Simulation summary

crystal, symmetry, system, method, result, measured
rhombohedral perovskite KNbO3, -, -, DFT (PBE), lattice parameter along the a axis 5.735 Å; c lattice constant 7.060 Å, -
SrCaTi2O6, #121, at 4 GPa, DFT (PBEsol), lattice parameter along the a axis 5.357 Å; c lattice constant 7.759 Å; ρ 4.765 g cm⁻³; average distance from each atom to its closest neighbor 2.040 Å; min. O–1NN distance 1.933 Å; distance from O to its farthest first-shell neighbor 1.940 Å, -
Sc3BPb, Pm-3m, -, DFT (PBEsol), lattice parameter along the a axis 4.631 Å; ρ 5.901 g cm⁻³; average distance from each atom to its closest neighbor 2.507 Å, a = 4.622 Å (diffraction)
CeZrO2S2, R3m, -, PBE+D3(BJ), lattice parameter along the a axis 3.778 Å; c lattice constant 26.36 Å, -